At the HSE06 level, rhombohedral Ge₄P₃H₇ (space group R3, No. 146) shows a calculated E_gap of 3.8 eV.
At the GW (G0W0 from PBE) level, zinc-blende boron monoarsenide (+0.8% biaxial strain in the (111) plane) shows a calculated E_gap of 1.7 eV. As measured, unstrained BAs (cubic (zinc blende), F-43m) has a band gap of 1.82 eV (single crystal, 300 K, UV-visible absorption).
At the r²SCAN+U+rVV10 level, trigonal vanadium dibromide (VBr₂) (space group P3̄m1, No. 164) shows a calculated E_gap of 3.0 eV.
At the HSE06+D3 level, monoclinic HgSeSO₇ (space group Pc, No. 7) shows a calculated E_gap of 3.6 eV.
At the HSE06+D3 level, rhombohedral SnNaP (space group R3m, No. 160) shows a calculated E_gap of 1.0 eV. In experiments on SnNaP (P63mc), the optical gap is 0.95 eV (from a Tauc plot for an indirect gap, at an unstated temperature, by diffuse reflectance).
At the HSE06 level, Si3O4NCl (space group Cm) shows a calculated E_gap of 7.0 eV.
According to r²SCAN, Zr2Ag (space group I4/mmm) (+1.5% biaxial strain in the (001) plane) has a calculated E_gap of 0.0 eV.
At the r²SCAN+rVV10 level, tetragonal PtBiI (space group P4/nmm, No. 129) shows a calculated E_gap of 0.0 eV.
According to GW (G0W0 from r²SCAN), trigonal GaHg₃OF₇ (space group P3m1, No. 156) has a calculated E_gap of 3.6 eV.
At the r²SCAN level, tetragonal NiScC (space group P4₂/mmc, No. 131) shows a calculated E_gap of 0.0 eV.
According to HSE06, monoclinic TlKF₂ (space group P2₁/c, No. 14) has a calculated E_gap of 4.4 eV.
At the HSE06 level, monoclinic Hg₃S₂ (space group C2/m, No. 12) shows a calculated E_gap of 2.3 eV.
According to HSE06, orthorhombic RbIF₂ (space group Pnnm, No. 58) has a calculated E_gap of 4.0 eV.
At the HSE06 level, rhombohedral Ba₁₁Te₃Se₆F₄ (space group R3̄m, No. 166) shows a calculated E_gap of 2.1 eV.
At the PBE level, trigonal WHfCN (space group P3m1, No. 156) (on the lattice of NbWCN) shows a calculated E_gap of 0.0 eV.
According to an optimally tuned hybrid with spin-orbit coupling, monoclinic ReLi₅O₆ (space group C2/m, No. 12) has a calculated E_gap of 4.2 eV.